DFT results

InMn₂AsTe (I4mm) by r2SCAN+rVV10 → enthalpy of formation -0.34 eV per atom
NaCl-type BaO by PET-OMAD-S (machine-learned potential) → VRH shear modulus G 38.11 GPa, Young's modulus (Voigt–Reuss–Hill average) 97.32 GPa, C11 132.6 GPa, C12 42.67 GPa, C44 34.13 GPa, highest phonon frequency at q = 0 for the cell used in the calculation 166.1 cm⁻¹ [experimental value: shear modulus = 35.4 GPa, C11 = 126 GPa, C12 = 50.03 GPa (rock salt, 298 K), C44 = 34 GPa (single crystal, single-crystal ultrasonics)]
Ti2CH2 (P-3m1) by r2SCAN+rVV10 → width of the photon-energy range with indefinite permittivity 0.00 eV, metric chroma (C*) 10, CIELAB lightness 75, color coordinate a* 0.00, color coordinate b* 10, minimum plasma energy over polarizations 3.83 eV
Ti₅Te₄ (I4/m) by r2SCAN → calculated density 6.38 g/cm^3, D(E_F) 0.66 per eV per atom
YCu3Al4O12 (Im-3) by r2SCAN → net spin moment 0.00 μB per atom
Ti₃Ba₄Si₃O₁₆ (Cm) by r2SCAN → net spin moment 0.00 μB per atom
LiCaN (P42/mmc) by r2SCAN → conduction-band effective mass 0.31 m_0
Mo₅Cs₃S₁₀F₃ (P1̄) by r2SCAN+rVV10 → theoretical smallest direct band-gap energy E_g,dir 1.36 eV
Bi₂Sn (R3̄m) by r2SCAN → calculated density 8.01 g/cm^3, E_hull (compound itself excluded from the hull) 36 meV atom⁻¹, energy of cohesion 2.57 eV per atom, D(E_F) 0.12 per eV per atom
In₄Te₇Cl₂ (P2/m) by r2SCAN+rVV10 → calculated density 5.34 g/cm^3, energy of cohesion 2.93 eV per atom
Ga₂AlPtEu (Imm2) by MACE-MPA-0 (machine-learned potential) → wavenumber of the lowest-lying optical phonon at the Brillouin zone centre (negative if imaginary) 65.03 cm⁻¹
Na4Cl3F (Pm-3m) by PBEsol (remark: doubtful: the cell and its end members may not have kept one structure) → E_mix (ref. NaCl and NaF, both Fm3̄m) 80.50 meV atom⁻¹